Task: estimate the r²SCAN+U+rVV10 result for VScTlCl<sub>6</sub> (space group P-31c).
Answer: V<sub>zz</sub>(Tl) -6.33 ×10²¹ V/m², EFG asymmetry parameter η at the Tl site 0.00, V<sub>zz</sub>(Sc) 0.029 ×10²¹ V/m², EFG asymmetry parameter η at the Sc site 0.00, Sc quadrupolar coupling magnitude 0.153 MHz and highest nuclear quadrupole resonance frequency of scandium 0.033 MHz

Task: estimate the r2SCAN result for PaSi<sub>2</sub> (space group P6/mmm).
Answer: interband part of Im ε(ω) at a photon energy of 0.5 eV 74, interband part of Im ε(ω) at a photon energy of 0.75 eV 64, interband part of Im ε(ω) at a photon energy of 1 eV 46, interband part of Im ε(ω) at a photon energy of 1.25 eV 33, interband part of Im ε(ω) at a photon energy of 1.5 eV 21 and interband part of Im ε(ω) at a photon energy of 2 eV 13

Task: estimate the r²SCAN+rVV10 result for MgCuFrSe<sub>2</sub> (space group Cmme).
Answer: Bader volume averaged over Fr sites 40.9 Å^3, Bader volume averaged over Cu sites 19.6 Å^3, Bader volume averaged over Mg sites 6.5 Å^3 and Bader volume averaged over Se sites 38.6 Å^3

Q: What does r²SCAN with HSE06 band edges give for F on O's site in BaZn2(PO4)2 (space group P21/c) (site 4e at 0.44 0.65 0.62)?
A: The transition level (1+/1-) above E<sub>v</sub> is 3.99 eV and the transition level (1+/1-) below E<sub>c</sub> is 2.12 eV.

Q: What does r2SCAN give for Zr5TiZn6 (space group Cmmm)?
A: The ΔE<sub>f</sub> is -0.30 eV/atom.

Task: estimate the r²SCAN+rVV10 result for CaMgBiI (space group R-3m).
Answer: V<sub>zz</sub>(Ca) 0.28 ×10²¹ V/m², EFG asymmetry parameter η at the Ca site 0.00, Ca quadrupolar coupling magnitude 0.277 MHz, highest nuclear quadrupole resonance frequency of calcium 0.059 MHz, V<sub>zz</sub>(Mg) 0.051 ×10²¹ V/m² and EFG asymmetry parameter η at the Mg site 0.00

Task: estimate the r²SCAN+rVV10 shifted to the HSE06 gap result for C<sub>14</sub>H<sub>10</sub>BrNO<sub>2</sub> (space group P-1).
Answer: principal refractive index at 589 nm (44° from a) 1.72, principal refractive index at 589 nm (37° from b) 1.87 and principal refractive index at 589 nm (53° from b) 2.04

Task: estimate the HSE06 result for BaPdO3 (space group P63/mmc) (remark: doubtful: it includes the strain energy of another functional's geometry).
Answer: ΔE<sub>f</sub> -1.48 eV/atom

Q: What does band alignment in G0W0 (on r²SCAN's bands) give for Mo<sub>2</sub>ZrO<sub>8</sub>(001) (space group C2/m)?
A: The surface ionization energy (G0W0) is 9.97 eV and the surface one-shot GW electron affinity at the most stable facet is 5.19 eV.

Task: estimate the vdW-DF2 result for orthorhombic GaNdO<sub>3</sub>.
Answer: lattice parameter along the a axis 5.747 angstrom, cell length b 7.944 angstrom and c-axis lattice parameter 5.569 angstrom
As measured, it has a = 5.495, b = 7.687, c = 5.418 Å (diffraction, on the paper's own axes).

Q: What does r2SCAN give for Nb<sub>3</sub>TiO<sub>6</sub> (space group R-3)?
A: The hull distance is 0.0 meV per atom, the atomisation energy per atom is 6.89 eV/atom and the theoretical density is 5.37 g cm⁻³.

Q: What does r2SCAN give for Hf6Zr3N (space group Cmc21)?
A: The shortest Hf–N distance is 2.22 angstrom, the shortest Zr–N distance is 2.26 angstrom and the shortest Hf–Zr distance is 3.13 angstrom.